Computed values

## Ti4MoCo (P-3m1), double counting: fixed, bands: r2scan, kelvin: 600
r2SCAN+DMFT at 600 K with a fixed double counting results
relative DMFT spectral weight of the magnetic ions at the poorer gap edge (taken as 0 for no gap or a gap set by a wide band): 0.00 %
electronic heat capacity coefficient by DMFT: 15.90 mJ/(mol K²)

## Fe7CuAl14 (P4/mmm), double counting: fixed, bands: r2scan, kelvin: 600
r2SCAN+DMFT at 600 K with a fixed double counting results
relative DMFT spectral weight of the magnetic ions at the poorer gap edge (taken as 0 for no gap or a gap set by a wide band): 0.00 %
electronic heat capacity coefficient by DMFT: 4 mJ/(mol K²)

## Hf2Co2Ni5 (C2/m)
r2SCAN+DMFT at 600 K with a fixed double counting results
relative DMFT spectral weight of the magnetic ions at the poorer gap edge (taken as 0 for no gap or a gap set by a wide band): 0.00 %
electronic heat capacity coefficient by DMFT: 31.05 mJ/(mol K²)

## TiTaAlC (P63mc)
PBEsol+DMFT at 600 K with a fixed double counting results
relative DMFT spectral weight of the magnetic ions at the poorer gap edge (taken as 0 for no gap or a gap set by a wide band): 0.00 %
electronic heat capacity coefficient by DMFT: 2.96 mJ/(mol K²)

## HfTiMn2 (Fm-3m), double counting: fixed, bands: pbesol, kelvin: 600
PBEsol+DMFT at 600 K with a fixed double counting results
relative DMFT spectral weight of the magnetic ions at the poorer gap edge (taken as 0 for no gap or a gap set by a wide band): 0.00 %
electronic heat capacity coefficient by DMFT: 31.2 mJ/(mol K²)

## Sc2Ti3Si4 (Pnma), double counting: fixed, bands: r2scan, kelvin: 600
r2SCAN+DMFT at 600 K with a fixed double counting results
relative DMFT spectral weight of the magnetic ions at the poorer gap edge (taken as 0 for no gap or a gap set by a wide band): 0.00 %
electronic heat capacity coefficient by DMFT: 19.98 mJ/(mol K²)

## Zr3Fe3BeSi2 (P-62m), double counting: fixed, bands: pbesol, kelvin: 600
PBEsol+DMFT at 600 K with a fixed double counting results
relative DMFT spectral weight of the magnetic ions at the poorer gap edge (taken as 0 for no gap or a gap set by a wide band): 0.00 %
electronic heat capacity coefficient by DMFT: 40.5 mJ/(mol K²)

## Ni2Pt3 (P4/m), double counting: fixed, bands: pbesol, kelvin: 600
PBEsol+DMFT at 600 K with a fixed double counting results
relative DMFT spectral weight of the magnetic ions at the poorer gap edge (taken as 0 for no gap or a gap set by a wide band): 0.00 %
electronic heat capacity coefficient by DMFT: 31.5 mJ/(mol K²)

## MgCrC (Pbcm), double counting: fixed, bands: pbesol, kelvin: 600
PBEsol+DMFT at 600 K with a fixed double counting results
relative DMFT spectral weight of the magnetic ions at the poorer gap edge (taken as 0 for no gap or a gap set by a wide band): 0.00 %
electronic heat capacity coefficient by DMFT: 7.2 mJ/(mol K²)

## Ti4WC4 (I4/m)
PBEsol+DMFT at 600 K with a fixed double counting results
relative DMFT spectral weight of the magnetic ions at the poorer gap edge (taken as 0 for no gap or a gap set by a wide band): 0.00 %
electronic heat capacity coefficient by DMFT: 8.73 mJ/(mol K²)

## Lu13Co18H24 (P4/mmm), double counting: fixed, bands: r2scan, kelvin: 600
r2SCAN+DMFT at 600 K with a fixed double counting results
relative DMFT spectral weight of the magnetic ions at the poorer gap edge (taken as 0 for no gap or a gap set by a wide band): 0.00 %
electronic heat capacity coefficient by DMFT: 192 mJ/(mol K²)

## V6NiSn (Pm-3), double counting: fixed, bands: r2scan, kelvin: 600
r2SCAN+DMFT at 600 K with a fixed double counting results
relative DMFT spectral weight of the magnetic ions at the poorer gap edge (taken as 0 for no gap or a gap set by a wide band): 0.00 %
electronic heat capacity coefficient by DMFT: 48 mJ/(mol K²)

## V3CP (Cmcm)
PBEsol+DMFT at 600 K with a fixed double counting results
relative DMFT spectral weight of the magnetic ions at the poorer gap edge (taken as 0 for no gap or a gap set by a wide band): 0.00 %
electronic heat capacity coefficient by DMFT: 11.55 mJ/(mol K²)

## NaFe4Sb12 (P1)
PBEsol+DMFT at 600 K with a fixed double counting results
relative DMFT spectral weight of the magnetic ions at the poorer gap edge (taken as 0 for no gap or a gap set by a wide band): 0.00 %
electronic heat capacity coefficient by DMFT: 71 mJ/(mol K²)
lab value: NaFe4Sb12 (Im-3): Sommerfeld coefficient 145 mJ/(mol K²) (below 14 K, from the heat capacity, on a polycrystal)

## VPd2 (Immm), double counting: fixed, bands: pbesol, kelvin: 600
PBEsol+DMFT at 600 K with a fixed double counting results
relative DMFT spectral weight of the magnetic ions at the poorer gap edge (taken as 0 for no gap or a gap set by a wide band): 0.00 %
electronic heat capacity coefficient by DMFT: 9 mJ/(mol K²)

## CoSn3 (I4_1/acd)
r2SCAN+DMFT at 600 K with a fixed double counting results
relative DMFT spectral weight of the magnetic ions at the poorer gap edge (taken as 0 for no gap or a gap set by a wide band): 0.00 %
electronic heat capacity coefficient by DMFT: 5.44 mJ/(mol K²)